DFT results

Calculations on S substituting for Te (site 3 of 3) in MgTe in R3m (1 in 12) with PBEsol yield a calculated widest band gap in the vicinity of the Fermi level of 2.163 eV and a calculated E_LUMO − E_HOMO of 2.163 eV. Measurements on undoped MgTe (phase not stated) find a band gap of 3.49 eV.

Calculations on a N-on-Se substitution (NSe) in orthorhombic ScAsSe in Pnma (1 in 8) with HSE06 yield a calculated widest band gap in the vicinity of the Fermi level of 0.313 eV and a calculated E_LUMO − E_HOMO of 0.000 eV.

With PBE0-1/3, we obtain for Nb3Ni5Sb5 in C2 a calculated widest band gap in the vicinity of the Fermi level of 1.521 eV and a calculated E_LUMO − E_HOMO of 1.521 eV.

With HSE06, we obtain for KH8N3 in C2221 a calculated widest band gap in the vicinity of the Fermi level of 3.850 eV and a calculated E_LUMO − E_HOMO of 3.850 eV.

Calculations on sillimanite (Al2SiO5) in Pnma with r2SCANh yield a calculated widest band gap in the vicinity of the Fermi level of 6.888 eV and a calculated E_LUMO − E_HOMO of 6.888 eV. As measured, Al2SiO5 (Pnma) has a band gap of 9.1 eV (single crystal, XPS valence edge plus core-level electron energy loss onset).

With optPBE-vdW, we obtain for rhombohedral MgCdTe2 in R3m a calculated widest band gap in the vicinity of the Fermi level of 1.217 eV and a calculated E_LUMO − E_HOMO of 1.217 eV.

Calculations on a Nb-on-Zr substitution (NbZr) (next to 6 S) in triclinic Zr2Sn3S7Se3 in P1 (1 in 4) with HSE06+D3(BJ) (remark: doubtful) yield a calculated widest band gap in the vicinity of the Fermi level of 0.796 eV.

With HSE06, we obtain for a Sn-on-As substitution (SnAs) in rhombohedral Cs3Li3As2 in R-3m (1 in 8) a calculated widest band gap in the vicinity of the Fermi level of 0.697 eV, a calculated E_LUMO − E_HOMO of 0.257 eV, a net spin magnetisation per cell of 1 μ_B and a largest atomic spin magnetic moment of 0.286 μ_B.

Calculations on a H-on-O substitution (HO) (next to 1 Ti) in Ruddlesden-Popper distrontium titanate (1 in 20) with mBEEF yield a calculated widest band gap in the vicinity of the Fermi level of 2.825 eV and a calculated E_LUMO − E_HOMO of 0.000 eV. Experimentally, undoped Sr2TiO4 (Ruddlesden-Popper n=1 layered perovskite, tetragonal, I4/mmm) has a band gap of 3.33 eV (powder, UV-Vis diffuse reflectance).

Calculations on Rb2KRhF6 in Fm-3m with PBEsol yield a calculated widest band gap in the vicinity of the Fermi level of 2.158 eV and a calculated E_LUMO − E_HOMO of 2.158 eV.

With HSE06, we obtain for a Te-on-Br substitution (TeBr) in a sheet of scandium(III) bromide (1 in 24) (remark: doubtful) a calculated widest band gap in the vicinity of the Fermi level of 1.841 eV.

With TM, we obtain for Li12Cu3Se2Br13 in Cm (far pair) (remark: doubtful: the moment doesn't fit the electron count, so bands are partly filled on this k-mesh) a calculated widest band gap in the vicinity of the Fermi level of 2.298 eV and a calculated E_LUMO − E_HOMO of 0.000 eV.

With PBEsol, we obtain for monoclinic Cs2PtP2 in C2/c a calculated widest band gap in the vicinity of the Fermi level of 0.613 eV and a calculated E_LUMO − E_HOMO of 0.613 eV.

With PBEsol, we obtain for Br substituting for O in 2H-BaNiO3 in P63/mmc (8.33% Br) a calculated widest band gap in the vicinity of the Fermi level of 0.387 eV and a calculated E_LUMO − E_HOMO of 0.387 eV.

Calculations on a neutral vacant N site (VN) (site 1 of 5) in rhombohedral Ga2Al3N5 in R3m (40-atom cell) with r2SCAN yield a calculated widest band gap in the vicinity of the Fermi level of 2.002 eV and a calculated E_LUMO − E_HOMO of 0.000 eV. In the lab, Al0.6Ga0.4N (alloy, wurtzite, P63mc) shows a band gap of 4.72 eV (film, 295 K, optical transmission).

Calculations on monoclinic TiVO4 in P21/m with HSE06 (remark: doubtful) yield a calculated widest band gap in the vicinity of the Fermi level of 2.732 eV.